rhombohedral Ba₂BiSbO₆ in R3̄ (-2% biaxial strain parallel to (0001)) was studied in PBEsol+D3(BJ), where its volume per atom equals 15.3 Å3/atom. In the lab, unstrained Ba2BiSbO6 (R-3) shows a volume of 15.66 Å³/atom (diffraction).
Cr3Si-type V₃Ge was studied in r²SCAN+D3(BJ)-ATM, where its volume per atom equals 13.1 Å3/atom. In experiments on it, the volume is 13.48 Å³/atom (diffraction).
Within r2SCAN, hexagonal BaAl(BO₃)F₂ in P6̄2c is found to have a pressure derivative of the highest mode frequency of 5.0 cm-1/GPa, a −∂ln ν/∂ln V for the topmost phonon mode of 0.29, a γ_min for phonon modes with ω ≥ 50 cm-1 of -0.19 and an elastic bulk modulus of 75 GPa.
Within r²SCANh, tetragonal CuCd₄O₅ in I4/m is found to have a volume per atom of 12.2 Å3/atom.
tetragonal YCuSi in I4₁md was studied in r2SCAN, where its ΔEf equals -0.70 eV per atom.
Ba2Pd3AgIn4 in P-4m2 was studied in r2SCAN, where its ΔEf equals -0.60 eV per atom.
A Mg atom occupying a Si lattice site complexed with a N atom occupying an O lattice site in low quartz (SiO₂) was studied in PBE0 (remark: Mg_Si–N_O can rearrange into a lower defect), where its (2+/+) defect level above the top of the valence band equals 2.36 eV, its (+/0) defect level above the top of the valence band equals 2.76 eV, its (0/-) defect level above the top of the valence band equals 3.88 eV and its (-/2-) defect level above the top of the valence band equals 5.12 eV.
Within r²SCAN, from the Fermi surface, trigonal InSn₂Te₃ in P3̄m1 is found to have a direction-averaged plasma frequency of 3.79 eV.
Within r²SCAN+rVV10, F-43m CuI(110) on F-43m GaSb(110) is found to have an ideal work of adhesion of 0.81 J/m2, a shortest interatomic distance across the interface of 2.49 Å and a potential step due to the interface dipole of 0.02 eV.
Electrons in Bi2OS2 in P4/nmm was studied in HSE06 + spin-orbit coupling, where its Seebeck coefficient at 300 K and a carrier concentration of 1e+18 cm⁻³ equals -470 uV/K, its Seebeck coefficient at 300 K and a carrier concentration of 1e+19 cm⁻³ equals -272 uV/K, its Seebeck coefficient at 300 K and a carrier concentration of 1e+20 cm⁻³ equals -89 uV/K and its Seebeck coefficient at 300 K and a carrier concentration of 1e+21 cm⁻³ equals -19 uV/K.
Within r2SCAN, ZnAlN in P3m1 is found to have a mass per unit volume of 4.82 g/cm3, an energy above the convex hull of competing phases of 59 meV per atom, an energy of cohesion of 4.31 eV per atom and a N(EF) of 0.10 per eV per atom.
orthorhombic BaIrIn₂ in Cmcm was studied in r2SCAN, where its (1/ρ)(dρ/dT) at 300 K equals 0.34 % per K, its electrical resistivity at 77 K equals 7.7 μΩ·cm, its 8 nm wire resistivity at 300 K along the best of three axes equals 41 μΩ·cm, its current-weighted MFP at 300 K equals 6.5 nm, its Drude relaxation time at 300 K equals 10 fs and its electronic heat conductivity λe at 300 K by the Wiedemann–Franz–Lorenz law equals 20 W/m-K.
Within MACE-MPA-0 (machine-learned potential), LaIr3Pt2 in P6/mmm is found to have an elastic constant C44 of 91.75 GPa, a Poisson's ratio from the Hill-averaged bulk and shear moduli of 0.315, a polycrystalline P-wave velocity of 4.447 km s⁻¹, a speed of sound (shear waves, polycrystal) of 2.313 km s⁻¹ and a Debye temperature ΘD from the average sound velocity of 291.0 K.
Within r2SCAN, monoclinic GaAlBN₃ in P2₁ is found to have a mass per unit volume of 4.18 g/cm3 and an energy above the convex hull of competing phases of 108 meV per atom.
Ba2CaPd4Sb3 in P-4m2 was studied in r²SCAN+rVV10, where its ⟨V_Bader⟩(Ba) equals 26.5 Å³, its ⟨V_Bader⟩(Ca) equals 14.0 Å³, its ⟨V_Bader⟩(Pd) equals 23.9 Å³ and its ⟨V_Bader⟩(Sb) equals 27.7 Å³.
Within r²SCAN+rVV10, a bcc Na(110)/zinc-blende AlSb(110) junction is found to have a shortest interatomic distance across the interface of 3.03 Å and an interfacial dipole shift of -1.39 eV.
orthorhombic Mg₁₇OsS₁₈ in Pmmm was studied in HSE06, where its theoretical band gap equals 1.91 eV.
Within r²SCAN+rVV10, the Mössbauer signal from 121Sb nuclei in trigonal YbMn₂Sb₂ in P3̄m1 is found to have a δ(Sb) relative to InSb of 1.77 mm/s, an e²qQ for Sb of 0.16 mm/s, a main component Vzz of the EFG tensor at Sb of -0.36 ×10²¹ V/m² and a quadrupole asymmetry parameter for antimony of 0.00.
Within r2SCAN, rhombohedral Mg₄PdAg₂ in R3̄m is found to have a ΔEf of -0.30 eV per atom.
Within r²SCAN+rVV10, Rh(001) on SrO(110) (rock salt structure) (remark: this method failed a lab check: a work of adhesion's change between two substrates) is found to have a separation work of 1.74 J/m2, a metal–substrate work of adhesion Wa (not exceeding 2σ_metal) of 1.74 J/m2 and an equilibrium contact angle of 116 °.
Within HSE06, Mn2P4O13 in C2221 is found to have a theoretical smallest direct gap of 3.32 eV.
columbite-type NiNb₂O₆ was studied in r²SCAN+U, where its main component Vzz of the EFG tensor at Ni equals -1.15 ×10²¹ V/m², its quadrupole asymmetry parameter for nickel equals 0.15, its magnitude of e²qQ/h at the Ni site equals 4.49 MHz, its highest-frequency Ni NQR line equals 2.25 MHz, its main component Vzz of the EFG tensor at Nb equals 7.87 ×10²¹ V/m² and its quadrupole asymmetry parameter for niobium equals 0.27.
Within MS2, Magnéli phase V₄O₇ is found to have a theoretical band gap of 0.27 eV. When V4O7 (P-1) is measured, the band gap is 0.15 eV.
Within r2SCAN, Y3Pd12Cu in P4/mmm is found to have a main component Vzz of the EFG tensor at Cu of -0.68 ×10²¹ V/m², a quadrupole asymmetry parameter for copper of 0.00, a magnitude of e²qQ/h at the Cu site of 3.60 MHz and a highest-frequency Cu NQR line of 1.80 MHz.